First-principles data

Formula  Space group  System  Method  Result  lab value
tetragonal NiPtAl  No. 107  -  r²SCAN  energy above the hull (EAH) 112 meV/atom; cohesive energy 5.29 eV atom⁻¹; N(E_F) 0.42 per eV per atom; unenhanced Sommerfeld coefficient γ 2.94 mJ/(mol K²); density ρ 12.05 g cm⁻³; formation energy with SOC -0.637 eV atom⁻¹  -
orthorhombic ordered W0.5Mo0.5O2  No. 65  -  r2SCAN+U  phonon contribution to the entropy (T = 50 K) 2.7 J/(mol K); phonon contribution to the entropy (T = 100 K) 11.1 J/(mol K); phonon contribution to the entropy (T = 200 K) 32.7 J/(mol K); phonon contribution to the entropy (T = 298 K) 52.5 J/(mol K); phonon contribution to the entropy (T = 600 K) 96.6 J/(mol K); phonon contribution to the entropy (T = 1000 K) 132.6 J/(mol K)  -
monoclinic Ce3NdPm2N6  No. 12  -  r²SCAN  energy above the hull (EAH) 0.0 meV/atom; N(E_F) 0.52 per eV per atom; unenhanced Sommerfeld coefficient γ 14.6 mJ/(mol K²); density ρ 7.89 g cm⁻³; net magnetic moment excluding the Nd and Pm 4f moments 0.00 μB per formula unit  -
YScIrNi  F-43m  (110) surface, 4.6 Å film  PBEsol+DMFT  electronic specific heat coefficient C_el/T 6.132 mJ/(mol K²)  -
monoclinic ZrTiNb  No. 12  -  r²SCAN  energy above the hull (EAH) 90 meV/atom; cohesive energy 5.51 eV atom⁻¹; N(E_F) 1.13 per eV per atom; unenhanced Sommerfeld coefficient γ 8.01 mJ/(mol K²); density ρ 6.56 g cm⁻³  -
hexagonal LaHfAu2Ga2  No. 187  -  r²SCAN  energy above the hull (EAH) 14 meV/atom; cohesive energy 4.54 eV atom⁻¹; N(E_F) 0.47 per eV per atom; unenhanced Sommerfeld coefficient γ 6.60 mJ/(mol K²); density ρ 11.24 g cm⁻³; formation energy with SOC -0.763 eV atom⁻¹  -
tetragonal MgZrGa2  No. 123  -  PBEsol  entropy S at T = 298.15 K 126.88 J/(mol K)  -
orthorhombic FeNi2P  No. 62  -  r²SCAN  energy above the hull (EAH) 55 meV/atom; cohesive energy 4.68 eV atom⁻¹; N(E_F) 0.41 per eV per atom; unenhanced Sommerfeld coefficient γ 3.88 mJ/(mol K²); density ρ 7.51 g cm⁻³  -
VCr  Fd-3m  -  r²SCAN  energy above the hull (EAH) 81 meV/atom; cohesive energy 4.00 eV atom⁻¹; N(E_F) 1.05 per eV per atom; unenhanced Sommerfeld coefficient γ 4.94 mJ/(mol K²); density ρ 6.90 g cm⁻³  -
MAX-phase Ti2GeC  -  -  PBEsol with the coupling to phonons  Sommerfeld constant γ 5.69 mJ/(mol K²)  Sommerfeld coefficient = 4.8 mJ/(mol K²) (at low temperatures, from the heat capacity)
tetragonal Ca2Ag4GaAl3  No. 115  -  r²SCAN  energy above the hull (EAH) 86 meV/atom; cohesive energy 3.17 eV atom⁻¹; N(E_F) 0.43 per eV per atom; unenhanced Sommerfeld coefficient γ 10.2 mJ/(mol K²); density ρ 5.34 g cm⁻³  -
Nb3Rh  Pm-3n  -  PBEsol  lowest zone-center optical phonon frequency (negative if imaginary) 108.4 cm⁻¹; average linear CTE at 300 K 5.696 10⁻⁶/K; overall Grueneisen parameter (T = 300 K) 1.555; C_p at 300 K 97.64 J/(mol K); entropy S at T = 298.15 K 133.36 J/(mol K)  -
cubic MnFeRuSi  No. 216  -  r²SCAN  energy above the hull (EAH) 66 meV/atom; cohesive energy 5.07 eV atom⁻¹; N(E_F) 0.56 per eV per atom; unenhanced Sommerfeld coefficient γ 5.24 mJ/(mol K²); density ρ 8.32 g cm⁻³  -
tetragonal La2NiAu3Ga4  No. 115  -  r²SCAN  energy above the hull (EAH) 39 meV/atom; cohesive energy 4.11 eV atom⁻¹; N(E_F) 0.55 per eV per atom; unenhanced Sommerfeld coefficient γ 12.9 mJ/(mol K²); density ρ 9.98 g cm⁻³; formation energy with SOC -0.717 eV atom⁻¹  -
tetragonal Mg2RhIr2Zn5  No. 127  -  r²SCAN  energy above the hull (EAH) 78 meV/atom; cohesive energy 3.36 eV atom⁻¹; N(E_F) 0.34 per eV per atom; unenhanced Sommerfeld coefficient γ 8.1 mJ/(mol K²); density ρ 9.30 g cm⁻³; formation energy with SOC -0.302 eV atom⁻¹  -
orthorhombic MgPtPdGa  No. 47  -  PBEsol+DMFT  electronic specific heat coefficient C_el/T 3.884 mJ/(mol K²)  -
Ti4SiC2  Cmcm  -  r²SCAN  energy above the hull (EAH) 47 meV/atom; cohesive energy 6.40 eV atom⁻¹; N(E_F) 0.43 per eV per atom; unenhanced Sommerfeld coefficient γ 7.07 mJ/(mol K²); density ρ 4.55 g cm⁻³  -
3R β-copper(I) thiocyanate (CuSCN)  -  -  r²SCAN  crystal density (300 K) 2.93 g cm⁻³; bulk modulus without zero-point or thermal effects 45 GPa; bulk modulus at 0 K 43 GPa; bulk modulus at 300 K 42 GPa; Cp at 300 K 78.4 J/(mol K); mass-specific heat capacity at 300 K 0.645 J/(g K)  CuSCN (phase not stated): density = 2.846 g/cm³
trigonal HfNbS4  No. 164  using the HfNbSe4 cell parameters  PBEsol+DMFT  electronic specific heat coefficient C_el/T 9.090 mJ/(mol K²)  -
Li6Sr3Ta2O11  Pmma  -  r²SCAN  C_V at 50 K 57 J/(mol K); C_V at 100 K 165 J/(mol K); C_V at 200 K 334 J/(mol K); C_V at 298 K 422 J/(mol K); C_V at 600 K 510 J/(mol K); C_V at 1000 K 535 J/(mol K)  -
AlN  P42/mnm  -  r²SCAN  lowest zone-center optical phonon frequency (negative if imaginary) 129.8 cm⁻¹; average linear CTE at 300 K 2.807 10⁻⁶/K; overall Grueneisen parameter (T = 300 K) 0.729; C_p at 300 K 29.90 J/(mol K); entropy S at T = 298.15 K 19.978 J/(mol K)  AlN (P63mc): heat capacity = 30.6 J/(mol K) (ceramic), standard entropy = 20.2 J/(mol K) (single crystal, 298 K); AlN (hexagonal, P63mc): linear thermal expansion coefficient = 4.2 10⁻⁶/K
orthorhombic selenium dioxide (SeO2)  No. 19  -  r2SCAN+rVV10  C_V at 50 K 13.8 J/(mol K); C_V at 100 K 28.5 J/(mol K); C_V at 200 K 46.8 J/(mol K); C_V at 298 K 56.7 J/(mol K); C_V at 600 K 68.7 J/(mol K); C_V at 1000 K 72.3 J/(mol K)  SeO2 (P42/mbc): heat capacity = 58 J/(mol K)
orthorhombic ScTaRu  No. 47  -  PBEsol+DMFT  electronic specific heat coefficient C_el/T 7.467 mJ/(mol K²)  -
hexagonal Sc2Si  No. 189  -  PET-OMat, harmonic, at constant volume, on a structure that the potential relaxed and DFT didn't  MLIP harmonic C_V(298 K) 69.0 J/(mol K)  -